rock-salt NbC in Fm-3m by r²SCAN+rVV10 -> V/N 11.2 Å³/atom [experimental value: volume 11.16 Å³/atom (diffraction)]
SnGe in P3m1, As substituting for Ge (site 2 of 3), 1 in 12 by r²SCAN -> electronic density of states near the Fermi level (within about 0.4 eV) 0.172 states/eV per atom
La3 Sc1 in Pm3̄m, No. 221 by r²SCAN+rVV10 -> V/N 33.0 Å³/atom
B1 Ir1 Zr1 in Pnma, No. 62 by r²SCAN -> total magnetic moment per atom 0.00 μB/atom
Ca1 Si1 Sr1 in Pnma, No. 62 by HSE -> calculated energy band gap 0.85 eV
Ge2 Mn2 Y1 in I4/mmm, No. 139 by r²SCAN -> calculated density 6.31 g/cm^3, energy relative to competing phases -84 meV/atom, E_coh per atom 4.26 eV atom⁻¹ [experimental value: density 6.63 g/cm³ (ThCr2Si2 type, powder, 293 K, from lattice constants, neutron diffraction)]
Co4 Ti1 W1 in F4̄3m, No. 216, under uniaxial strain of -1% in the [110] direction by EAM (force field) -> V/N 12.9 Å³/atom
CaGaSi in P-6m2 by r²SCAN, for the best-conducting or the mean polarisation -> ħω at interband Im ε = 1 (best-conducting or mean polarization) 0.83 eV, lowest plasmon excitation energy (polarization-averaged or polarized along the best-conducting direction) 13.70 eV